Simulation summary

Compound & Symmetry & Case & measured & Method & Result \\
\hline
indium arsenide & - & - & a = 6.06 Å (300 K) & PBE0 & lattice constant a 6.101 Å \\
LaAg5Se4 & C2/m & - & - & DFT-r2SCAN & lattice constant a 8.636 Å; lattice constant b 14.39 Å; lattice constant c 4.403 Å; density 6.717 g/cm³; mean distance to the nearest neighbour 2.687 Å; β of the conventional cell 116.0 ° \\
tetragonal ruthenium cobalt nickel silicide RuCo$_2$Ni$_2$Si$_{10}$ & I4/mmm & silicon-site tin (next to 2 Co, 2 Ni and 6 Si), doped with 10% tin & - & DFT-r2SCAN & lattice constant a 3.872 Å; lattice constant c 27.65 Å; mean distance from the doped site to its 10 nearest neighbours 2.663 Å; change in volume per atom 5.480 % \\
r-TiAl$_2$ & - & aluminum-site nickel (next to 8 Al and 4 Ti), substituted fraction x = 1/16 & - & DFT-r2SCAN & lattice constant a 3.925 Å; lattice constant c 24.07 Å; mean distance from the doped site to its 12 nearest neighbours 2.756 Å; change in volume per atom -1.663 % \\
orthorhombic In$_4$NAs$_3$ & Amm2 & arsenic-site germanium (site 1 of 2), substituted fraction x = 1/12 & - & DFT-r2SCAN & lattice constant a 4.101 Å; lattice constant b 8.292 Å; lattice constant c 11.69 Å; mean distance from the doped site to its 4 nearest neighbours 2.609 Å; change in volume per atom 0.043 % \\
orthorhombic lead cadmium tin telluride PbCd$_2$SnTe$_4$ & Pmmm & - & - & DFT-r2SCAN & lattice constant a 4.428 Å; lattice constant b 6.261 Å; lattice constant c 8.871 Å; density 7.164 g/cm³; mean distance to the nearest neighbour 3.116 Å \\
tetragonal MgRu$_2$Al$_3$ intermetallic & P4/mmm & magnesium-site lead, substituted fraction x = 1/9 & - & DFT-r2SCAN & lattice constant a 3.075 Å; lattice constant c 9.455 Å; mean distance from the doped site to its 14 nearest neighbours 3.053 Å; change in volume per atom 1.168 % \\
monoclinic Tl$_3$BS$_3$ & P2$_1$/m & sulfur-site arsenic (site 2 of 2), substituted fraction x = 1/12 & - & rVV10 & lattice constant a 6.276 Å; lattice constant b 9.720 Å; lattice constant c 6.453 Å; mean distance from the doped site to its nearest neighbour 2.059 Å; change in volume per atom 3.166 % \\
trigonal Nb$_2$CuCS$_2$ & P3m1 & - & - & DFT-r2SCAN & lattice constant a 3.362 Å; lattice constant c 8.999 Å; density 6.134 g/cm³; mean distance to the nearest neighbour 2.228 Å \\
monoclinic Si$_2$CGe & Cm & - & - & DFT-r2SCAN & lattice constant a 5.993 Å; lattice constant b 3.460 Å; lattice constant c 23.55 Å \\
rhombohedral thorium nitride fluoride & R-3m & - & a = 4.009, c = 20.229 Å & DFT-HSE06 & lattice constant a 3.997 Å; lattice constant c 20.31 Å \\
orthorhombic yttrium iron carbide Y$_2$FeC & Immm & under biaxial strain of +0.5% in the (001) plane & - & DFT-PBEsol & lattice constant a 3.516 Å; lattice constant b 3.650 Å; lattice constant c 12.57 Å; density 5.059 g/cm³; mean distance to the nearest neighbour 2.115 Å; shortest distance from Fe to its first shell of neighbours 1.825 Å \\
monoclinic TiNi$_5$ intermetallic & C2/m & - & - & DFT-r2SCAN & lattice constant a 7.936 Å; lattice constant b 3.530 Å; lattice constant c 5.009 Å; density 8.526 g/cm³; mean distance to the nearest neighbour 2.469 Å; β of the conventional cell 108.7 ° \\
Li3LaNb4O12 & Im-3 & Zn substituting for Li, 1 in 6 & - & DFT-r2SCAN & lattice constant a 7.684 Å; mean distance from the doped site to its 4 nearest neighbours 2.051 Å; change in volume per atom 0.259 % \\
tetragonal TaMnIrRh intermetallic & I-4m2 & - & - & DFT-PBEsol & lattice constant a 3.901 Å; lattice constant c 7.451 Å; density 15.55 g/cm³; mean distance to the nearest neighbour 2.697 Å \\
In7AsSb6 & Cm & - & - & DFT-r2SCAN & lattice constant a 7.957 Å; lattice constant b 4.594 Å; lattice constant c 26.38 Å \\
rhombohedral ScGeSbSe$_4$ & R3m & - & - & r2SCAN+rVV10 & lattice constant a 3.901 Å; lattice constant c 39.97 Å; density 5.251 g/cm³; mean distance to the nearest neighbour 2.687 Å \\
cubic cesium thallium aluminum chloride Cs$_2$TlAlCl$_6$ & Fm-3m & under biaxial strain of -0.75% in the (111) plane & - & DFT-HSE06 & lattice constant a 10.83 Å; density 3.712 g/cm³; mean distance to the nearest neighbour 2.706 Å; shortest distance from Cl to its first shell of neighbours 2.334 Å; longest distance from Cl to its first shell of neighbours 2.334 Å; strain normal to the (111) plane 1.093 % \\
cubic TiW$_2$ intermetallic & Fd-3m & - & - & DFT-r2SCAN & lattice constant a 7.449 Å \\
Hg3ZnSe4 & Amm2 & - & - & DFT-r2SCAN & lattice constant a 4.266 Å; lattice constant b 8.573 Å; lattice constant c 12.16 Å; density 7.338 g/cm³; mean distance to the nearest neighbour 2.571 Å; shortest distance from Hg to its first shell of neighbours 2.644 Å \\
magnesium aluminate spinel & Fd-3m & aluminum-site manganese, substituted fraction x = 1/16 & - & DFT-r2SCAN & lattice constant a 8.101 Å; mean distance from the doped site to its 6 nearest neighbours 2.011 Å; change in volume per atom 0.849 % \\
orthorhombic SrGa$_2$B$_2$O$_7$ & Cmcm & oxygen-site nitrogen (site 4 of 4), doped with 7.14% nitrogen & - & DFT-HSE06 & lattice constant a 11.81 Å; lattice constant b 8.348 Å; lattice constant c 5.768 Å; mean distance from the doped site to its nearest neighbour 1.465 Å; change in volume per atom 0.805 % \\
V4Fe5Ga & P4/mmm & - & - & DFT-PBEsol & lattice constant a 2.840 Å; lattice constant c 14.14 Å; density 8.046 g/cm³; mean distance to the nearest neighbour 2.440 Å \\
orthorhombic cesium cadmium telluride Cs$_2$Cd$_3$Te$_4$ & Ibam & - & a = 6.667, b = 13.01, c = 15.39 Å (diffraction, on the paper's own axes) & rev-vdW-DF2 & lattice constant a 6.744 Å; lattice constant b 13.199 Å; lattice constant c 15.436 Å \\